Simulation summary

orthorhombic La-Zn-Al compound LaZnAl (Imma) was studied in r²SCAN+SOC, where its density of electronic states g(E) within roughly 0.2 eV on either side of the Fermi level equals 0.544 states/eV per atom. D03 Fe3Ge (-1.2% uniaxial strain along [111]) was studied in BEEF-vdW, where its density of electronic states g(E) within roughly 0.2 eV on either side of the Fermi level equals 0.854 states/eV per atom, its avg. Fermi velocity v_F equals 3.173 10⁵ m/s, its spin polarisation near the Fermi level equals -24.89 %, its maximum local spin moment equals 2.528 μB, its ΔE vs. the undeformed cell equals 1.763 meV atom⁻¹ and its uniaxial stress σ (positive in tension) equals -3.819 GPa. When unstrained Fe3Ge (Pm-3m) is measured, the ordered moment is 2.2 μB (for Fe, magnetization and Mossbauer spectroscopy). orthorhombic ordered PbMg0.5Zn0.5S2 (Pmmm) was studied in GGA-PBEsol, where its density of electronic states g(E) within roughly 0.2 eV on either side of the Fermi level equals 0.148 states/eV per atom. Within r²SCAN, the (100) surface of tetragonal Y3Te2Se (I4/mmm) (8.4 Å film) is found to have a density of electronic states g(E) within roughly 0.2 eV on either side of the Fermi level of 0.676 states/eV per atom. Ru2Co2Ni5 (C2/m) was studied in GGA-PBEsol, where its density of electronic states g(E) within roughly 0.2 eV on either side of the Fermi level equals 1.406 states/eV per atom, its spin polarisation near the Fermi level equals -9.74 % and its maximum local spin moment equals 1.208 μB. Within HSEsol, orthorhombic Ta-Nb-W-Ru compound Ta2NbWRu2 (Cmmm) is found to have a density of electronic states g(E) within roughly 0.2 eV on either side of the Fermi level of 0.378 states/eV per atom. Within LDA (VWN), tetragonal Ru-Ti-Al compound RuTiAl (I4mm) is found to have a density of electronic states g(E) within roughly 0.2 eV on either side of the Fermi level of 1.397 states/eV per atom, an avg. Fermi velocity v_F of 1.600 10⁵ m/s and a maximum local spin moment of 0.003 μB. Within GGA-PBEsol, tetragonal Ni-In compound NiIn2 (P4/mmm) is found to have a density of electronic states g(E) within roughly 0.2 eV on either side of the Fermi level of 0.507 states/eV per atom, an avg. Fermi velocity v_F of 7.271 10⁵ m/s, an arithmetic mean of the Voigt and Reuss shear moduli of 41.80 GPa, an aggregate Young's modulus Y (VRH) of 109.1 GPa, a stiffness matrix element C11 of 159.1 GPa and a stiffness matrix element C12 of 42.16 GPa. TiAlC2 (P4/mmm) (on the lattice of HfAlC2) was studied in r²SCAN-L, where its density of electronic states g(E) within roughly 0.2 eV on either side of the Fermi level equals 0.588 states/eV per atom and its avg. Fermi velocity v_F equals 4.056 10⁵ m/s. NbNi3Te4 (P-43m) was studied in SG4, where its density of electronic states g(E) within roughly 0.2 eV on either side of the Fermi level equals 1.069 states/eV per atom. Within rMS-RPBEl, tetragonal Mn-Co-Ga compound MnCoGa (I4mm) is found to have a density of electronic states g(E) within roughly 0.2 eV on either side of the Fermi level of 0.206 states/eV per atom, an avg. Fermi velocity v_F of 8.092 10⁵ m/s, a spin polarisation near the Fermi level of 80.16 % and a maximum local spin moment of 3.542 μB. Within GGA-PBEsol, Ti3CrAl2C2 (P3m1) (remark: doubtful: the average over energy may be far from the value at the Fermi level itself, and can even change the other way) is found to have a density of electronic states g(E) within roughly 0.2 eV on either side of the Fermi level of 0.432 states/eV per atom. Within GGA-PBEsol, PtCu3 (R-3m) (on the lattice of PtNi3) is found to have a density of electronic states g(E) within roughly 0.2 eV on either side of the Fermi level of 0.325 states/eV per atom and an avg. Fermi velocity v_F of 8.794 10⁵ m/s. Within BEEF-vdW, hexagonal tantalum molybdenum silicide TaMoSi (P-62m) is found to have a density of electronic states g(E) within roughly 0.2 eV on either side of the Fermi level of 0.361 states/eV per atom. TiPtSi (P63mc) was studied in TPSS, where its density of electronic states g(E) within roughly 0.2 eV on either side of the Fermi level equals 0.363 states/eV per atom and its relative energy vs. the F-43m polymorph equals -51.13 meV atom⁻¹. Within GGA-PBEsol, orthorhombic ordered CsCo2Se1.5S0.5 (Amm2) is found to have a density of electronic states g(E) within roughly 0.2 eV on either side of the Fermi level of 0.798 states/eV per atom, a spin polarisation near the Fermi level of 38.26 % and a maximum local spin moment of 0.755 μB. Within HSE, orthorhombic V-Ni compound V2Ni (Fmmm) is found to have a density of electronic states g(E) within roughly 0.2 eV on either side of the Fermi level of 0.671 states/eV per atom and an avg. Fermi velocity v_F of 4.538 10⁵ m/s. YZr2B6 (P6/mmm) was studied in r²SCAN+rVV10, where its density of electronic states g(E) within roughly 0.2 eV on either side of the Fermi level equals 0.166 states/eV per atom. The (010) surface of monoclinic Au-Ag compound AuAg3 (C2/m) (4.3 Å film) was studied in r²SCAN, where its density of electronic states g(E) within roughly 0.2 eV on either side of the Fermi level equals 0.273 states/eV per atom. Ni2P (I4/mcm) was studied in GGA-PBEsol, where its density of electronic states g(E) within roughly 0.2 eV on either side of the Fermi level equals 0.658 states/eV per atom. Within GGA-PBEsol, the (11-20) surface of trigonal Eu2O2S (P-3m1) (3.8 Å film) is found to have a density of electronic states g(E) within roughly 0.2 eV on either side of the Fermi level of 1.673 states/eV per atom and a spin polarisation near the Fermi level of 100 %. Within LDA, tetragonal Sc-Zr-Rh compound ScZrRh2 (P4/mmm) is found to have a density of electronic states g(E) within roughly 0.2 eV on either side of the Fermi level of 0.719 states/eV per atom. Within r²SCAN, tetragonal Ta-Au compound Ta4Au (I4/m) (+2% biaxial strain in the (110) plane) is found to have a density of electronic states g(E) within roughly 0.2 eV on either side of the Fermi level of 0.848 states/eV per atom, a ΔE vs. the undeformed cell of 11.56 meV atom⁻¹ and a mean in-plane stress (negative in compression) of 5.065 GPa. Within AM05, Nb (Pm-3n) is found to have a density of electronic states g(E) within roughly 0.2 eV on either side of the Fermi level of 1.454 states/eV per atom.